DFT results

1. orthorhombic GeMg2O6Sn (space group Amm2, #38), 2/2 superlattice: MACE-MPA-0+D3(BJ) (machine-learned potential) formation energy from the elements -2.22 eV per atom
2. cubic Na2O4W (space group Fd-3m, #227): HSE06 formation energy from the elements -2.16 eV per atom; vs measured: formation enthalpy = -369 kcal/mol (298 K)
3. tetragonal Sb4SnSr2 (space group P-4m2, #115): r²SCAN+rVV10 formation energy from the elements -0.65 eV per atom
4. triclinic LuMoO4 (space group P-1, #2): HSE06 formation energy from the elements -2.65 eV per atom
5. orthorhombic Pt4Si4Zr3 (space group Immm, #71): r²SCAN formation energy from the elements -1.10 eV per atom
6. monoclinic F4NaZn (space group P2_1/c, #14): r²SCAN formation energy from the elements -2.30 eV per atom
7. tetragonal CaP2Ru2 (space group I4/mmm, #139): PBEsol formation energy from the elements -0.98 eV per atom
8. orthorhombic GeSc (space group Cmcm, #63): r²SCAN formation energy from the elements -0.85 eV per atom
9. NaCl-type BaPo: r²SCAN+rVV10 formation energy from the elements -1.87 eV per atom
10. orthorhombic NdRhZn (space group Pnma, #62): r²SCAN formation energy from the elements -0.68 eV per atom
11. orthorhombic Cd4S3Te (space group Cmmm, #65): PBEsol formation energy from the elements -0.43 eV per atom
12. cubic InNiRuZr (space group F-43m, #216): BEEF-vdW formation energy from the elements -0.35 eV per atom
13. Cu2InGaO4 (space group P-6m2): PBEsol+D3(BJ) (remark: doubtful: it includes the strain energy of another functional's geometry) formation energy from the elements -1.21 eV per atom
14. monoclinic Cr2Se4Ti (space group Cm, #8): r²SCAN formation energy from the elements -0.99 eV per atom
15. monoclinic BaBi (space group C2/m, #12): r²SCAN+rVV10 formation energy from the elements -1.05 eV per atom
16. monoclinic HSSeY (space group Pm, #6): rVV10 formation energy from the elements -1.31 eV per atom
17. hexagonal LaSeTeTl (space group P-6m2, #187): PBEsol formation energy from the elements -1.22 eV per atom
18. cubic As3BiIn4 (space group P-43m, #215): PET-OMAD-S (machine-learned potential) formation energy from the elements -0.10 eV per atom
19. monoclinic LaN3W (space group C2/m, #12): r²SCAN formation energy from the elements -1.13 eV per atom
20. triclinic CaF10HgIn2 (space group P-1, #2): LDA (remark: doubtful: it includes the strain energy of another functional's geometry) formation energy from the elements -2.63 eV per atom
21. Ti4SnC2 (space group R-3m): r²SCAN formation energy from the elements -0.74 eV per atom
22. cubic Cs2F6PbZn (space group Fm-3m, #225): PBEsol formation energy from the elements -2.52 eV per atom
23. NdMnO4 (space group I41/amd): r²SCAN+U formation energy from the elements -2.48 eV per atom
24. hexagonal Mn3Si (space group P6_3/mmc, #194): SCAN+rVV10 (remark: not the ground state; doubtful: it includes the strain energy of another functional's geometry) formation energy from the elements -0.14 eV per atom; vs measured: Mn3Si (Fm-3m): formation enthalpy = -114 kJ/mol (298 K)
25. cubic Al12GaY4 (space group Im-3m, #229): r²SCAN formation energy from the elements -0.38 eV per atom
26. orthorhombic Mn2Ni3Si3 (space group Cmcm, #63): r²SCAN formation energy from the elements -0.43 eV per atom
27. monoclinic As2Te3 (space group P2_1/c, #14): r²SCAN+rVV10 formation energy from the elements 0.02 eV per atom; vs measured: As2Te3 (C2/m): formation enthalpy = -9 kcal/mol, or -0.0781 eV/atom (298 K)
28. Hf2NbZn (space group P4/mmm): r²SCAN formation energy from the elements -0.06 eV per atom
29. monoclinic NiRh2Se6 (space group C2/m, #12): PET-OMat-S (machine-learned potential) formation energy from the elements -0.35 eV per atom
30. tetragonal LaSbSc (space group I4/mmm, #139): r²SCAN+rVV10 formation energy from the elements -1.05 eV per atom
31. trigonal Ba3HfO9Sc2 (space group P-3m1, #164): PBEsol formation energy from the elements -3.12 eV per atom
32. YAG (Y3Al5O12) (space group Ia-3d): rVV10 formation energy from the elements -3.49 eV per atom; vs measured: formation enthalpy = -7177 kJ/mol (298 K, calorimetry)